Formula & Symmetry & Theory & Vibrational entropy at 298 K by HSE06 [J/(mol K)] & Harmonic heat capacity at 298 K by HSE06 [J/(mol K)] & Ratio of the lowest phonon gap's upper edge to its lower (1 if there is no gap) by HSE06 & Highest phonon at Γ without the LO shift by HSE06 [cm⁻¹] & Most imaginary phonon (negative, or 0 if there is none) by HSE06 [cm⁻¹] & Lowest optical phonon at Γ (negative if imaginary) by HSE06 [cm⁻¹] & measured \\
\hline
ordered CaCd0.5Zn0.5S2 & I-42m, #121 & harmonic phonons in HSE06 (as a correction to r²SCAN's) & 131.2 & 92.0 & 1.08 & 292 & 0 & 76 & - \\
Ruddlesden-Popper Ba2ZrO4 & I4/mmm & harmonic phonons in HSE06 (as a correction to r²SCAN's) & 196.7 & 149.8 & 1.08 & 541 & 0 & 79 & - \\
lithium yttrium sulfide (Li5YS4) & Immm, #71 & harmonic phonons in HSE06 (as a correction to r²SCAN's) & 236 & 217 & 1 & 424 & 0 & 120 & - \\
sodium ferrate(IV) (Na4FeO4) & P-1, #2 & harmonic phonons in HSE06 (with PBEsol+U's Born charges) & 212.4 & 187.2 & 1.38 & 709 & 0 & 60 & - \\
Ge3Mg2O8 & C2/m, #12 & harmonic phonons in HSE06 (as a correction to r²SCAN's) & 183 & 226 & 1 & 776 & 0 & 179 & - \\
huntite-type neodymium gallium borate (NdGa3(BO3)4) & - & harmonic phonons in HSE06 (as a correction to r²SCAN's) & 292 & 310 & 1.18 & 1359 & 0 & 29 & highest zone-centre phonon = 1333 cm⁻¹ (powder, IR absorption in KBr) \\
Ag2O6TeZr & R-3, #148 & harmonic phonons in HSE06 (as a correction to r²SCAN's) & 239 & 199 & 1.03 & 844 & 0 & 73 & - \\
ordered Mg0.5Cd0.25Zn0.25Se & I-42m, #121 & harmonic phonons in HSE06 (as a correction to r²SCAN's) & 71.8 & 46.8 & 1.2 & 291 & 0 & 65 & - \\